Calculations on CsNa2ScCl6 [R3, no. 146] with r2SCAN yield a mean atomic volume of 28.2 A^3/atom. With HSE06, we obtain for PbSnO3 [R3m, no. 160] a mean atomic volume of 13.8 A^3/atom. Experimentally, PbSnO3 (Fd-3m) has a volume of 15.39 Å³/atom (diffraction). With r2SCAN, we obtain for Co5Ir [P-62m, no. 189] a first-neighbor distance r(Co–Co) of 2.50 Å and a distance between the nearest cobalt and iridium atoms of 2.54 Å. With EV93, we obtain for Ca5MnSe6 [C2/m, no. 12] a highest spin magnetic moment among all atomic sites of 4.419 μ_B. Calculations on LaPaN2Te [I4mm, no. 107] (at 300 kelvin) with r2SCAN yield a median mean free path of heat-carrying phonons of 17 nm, a median group velocity of heat-carrying phonons of 2.3 km s⁻¹ and a κ-weighted median phonon relaxation time of 8.9 ps. With r2SCAN+rVV10 with HSE06 band edges, we obtain for HfS3 on PbI2 a conduction-band edge of HfS3 above that of PbI2 of -0.378 eV. Calculations on RuNb3S6 [P6_322, no. 182] with r2SCAN yield a K0 of 113 GPa. With r2SCAN with HSE06 band edges, we obtain for Sr vacancy in Ruddlesden-Popper Sr2HfO4 [I4/mmm] (in the growth that favours it most) (remark: further charges may be stable; The perfect crystal gains by a distortion that a defect or a carrier set off in another calculation, so it is probably unstable at 0 K, and these numbers are for the undistorted form) a defect formation energy ΔHD,q (q = +2, EF = EV) of 2.51 eV, a defect formation energy ΔHD,q (q = 0, EF = EV) of 3.05 eV, a defect formation energy ΔHD,q (q = -1, EF = EV) of 4.04 eV and a defect formation energy ΔHD,q (q = -2, EF = EV) of 5.18 eV. With r2SCAN, we obtain for Rh2PdGa2 [P4/mbm, no. 127] an interband part of Im ε(ω) at a photon energy of 3 eV of 7.5 and an interband part of Im ε(ω) at a photon energy of 5 eV of 6.2. With r2SCAN, we obtain for K2Mo2O7 [P-1] (at 300 K) a cubic anharmonic force as a percentage of the harmonic force at classical thermal displacements of 15, a Γ_4ph as a percentage of Γ_total for heat-carrying phonons of 22 and a percent of lattice heat conduction due to interband phonon tunneling of 38. Calculations on Nb2AlC MAX phase [P6_3/mmc, no. 194] with AM05 yield a K0 of 187 GPa. Experimentally, it has a bulk modulus of 165 GPa (polycrystal, ultrasonic speeds of sound). With r2SCAN, we obtain for Ba4LaO5 [I4, no. 79] a ΔHf of -2.83 eV/atom. Calculations on Ti3PtO [I4/mcm] with r2SCAN yield a ΔHf of -1.64 eV/atom. Calculations on Mg16Sn8Ge8AsN31 [P1, no. 1] with HSEsol yield a mean atomic volume of 12.8 A^3/atom. With r2SCAN+rVV10, we obtain for Rb3Y2ScS6 [C2/m, no. 12] an elastic constant C44 of 31.3 GPa, an elastic constant C55 of 31.3 GPa, an elastic constant C66 of 34.7 GPa, an elastic constant C15 of -11.6 GPa, an elastic constant C25 of 11.6 GPa and an elastic constant C35 of 0.0 GPa. Calculations on TiPtCu [I4mm, no. 107] with r2SCAN yield a maximum ρλ over the transport axes of 19.3 ×10⁻¹⁶ Ω m². Calculations on the MoxW1−xSe2 (x = 0.75)/PtS2 vdW heterojunction with HSE06 with r2SCAN's spin-orbit shift yield a computed band gap of PtS2 of 2.62 eV and a computed band gap of Mo0.75W0.25Se2 of 1.78 eV. Calculations on O-site N (N_{O}) in Zn2MoO4(TeO3) [P2_1, no. 4] (site at 0.5 0.11 0.73, multiplicity 2, Wyckoff letter a) with r2SCAN with HSE06 band edges yield an emission FWHM at room temperature for electron capture in charge state 0 of 0.66 eV. With G₀W₀@r2SCAN, we obtain for rhombohedral Al4C3 [R-3m, no. 166] a computed lowest direct G₀W₀ quasiparticle gap including SOC of 3.11 eV and a computed Eg,dir − Eg (G0W0+SOC) of 0.71 eV. Calculations on TaRhTe4 [Pmn2_1, no. 31] with r2SCAN+rVV10 yield a Rh 4d electron count per atom (filled states) of 8.3, a centre of gravity of the occupied Rh 4d states with respect to the Fermi energy of -3.40 eV, a Ta 5d electron count per atom (filled states) of 4.0, a centre of gravity of the occupied Ta 5d states with respect to the Fermi energy of -3.02 eV, a Te 5s electron count per atom (filled states) of 1.8 and a centre of gravity of the occupied Te 5s states with respect to the Fermi energy of -11.76 eV. With r2SCAN, we obtain for CoPt2Zn [Pmmm, no. 47] a maximum ρλ over the transport axes of 14.9 ×10⁻¹⁶ Ω m² and a current spin polarization of 38 %. Calculations on LBO (LiB3O5) [Pna2_1, no. 33] with r2SCAN yield an E(VB) − E(VB−1) of 0.00 eV. With HSE06, we obtain for antisite Os on the Mg sublattice (Os_{Mg}) in LiMg4Os2H13 [P6_3/mmc, no. 194] (crystallographic site 4e, x/a = 0, y/b = 0, z/c = 0.15) (remark: further charges may be stable) an E(4+/3+) - E_VBM of 0.99 eV, an E_CBM - E(4+/3+) of 3.60 eV, an E(3+/2+) - E_VBM of 1.47 eV, an E_CBM - E(3+/2+) of 3.12 eV, an E(2+/+) - E_VBM of 1.69 eV and an E_CBM - E(2+/+) of 2.90 eV. With r2SCAN, we obtain for TaRhNi2 [I-4m2, no. 119] (remark: doubtful) an electron-phonon coupling constant λ of 0.251.